- ThCu2Si2 (ThCr2Si2 type, I4/mmm, 10 atoms per cell, X-ray diffraction): cell volume (experimental) 166.1 Å³, or 16.61 Å³ per atom
- Co21Sn2B6 (Cr23C6 type (tau), Fm-3m, Z = 4): cell volume (experimental) 1191 Å³, or 10.27 Å³ per atom
- LaRuAsO (ZrCuSiAs type, tetragonal, P4/nmm, 8 atoms per cell, 300 K, powder XRD): cell volume (experimental) 144.1 Å³, or 18.01 Å³ per atom
- BaRhO3 (P63/mmc, Z = 4, diffraction): cell volume (experimental) 275.5 Å³, or 13.78 Å³ per atom
- Cs2SnCl6 (K2PtCl6 type (J1_1), Fm-3m, 36 atoms per cell): cell volume (experimental) 1115 Å³, or 30.98 Å³ per atom
- NaCON4H3 (Pmma, Z = 2, diffraction): cell volume (experimental) 212.9 Å³, or 10.64 Å³ per atom
- BeTa2 (C16, I4/mcm, Z = 4): cell volume (experimental) 176.6 Å³, or 14.72 Å³ per atom
- HoIn3 (ordered Cu3Au type, Pm-3m, 4 atoms per cell): cell volume (experimental) 95.44 Å³, or 23.86 Å³ per atom
- UOs2 (MgCu2 type, Fd-3m, Z = 8): cell volume (experimental) 423.4 Å³, or 17.64 Å³ per atom
- AuSn (NiAs type, P63/mmc, 4 atoms per cell): cell volume (experimental) 89.38 Å³, or 22.34 Å³ per atom
- Rb6MnSe4 (P63mc, Z = 2, single crystal, single-crystal X-ray diffraction): cell volume (experimental) 792.6 Å³, or 36.03 Å³ per atom
- CdSnAs2 (chalcopyrite, I-42d, 16 atoms per cell, powder XRD): cell volume (experimental) 443.6 Å³, or 27.72 Å³ per atom
- LiNbO3 (R3c, hexagonal axes, 30 atoms per cell, 293 K, diffraction): cell volume (experimental) 318.8 Å³, or 10.63 Å³ per atom
- In2P3S9 (P21/c, Z = 4, diffraction): cell volume (experimental) 1254 Å³, or 22.39 Å³ per atom
- CoSb3 (skutterudite, Im-3, 32 atoms per cell, 298 K): cell volume (experimental) 737.3 Å³, or 23.04 Å³ per atom
- LaCoO3 (rhombohedral perovskite, R-3c, 30 atoms per cell, powder, hexagonal axes, X-ray diffraction): cell volume (experimental) 336.2 Å³, or 11.21 Å³ per atom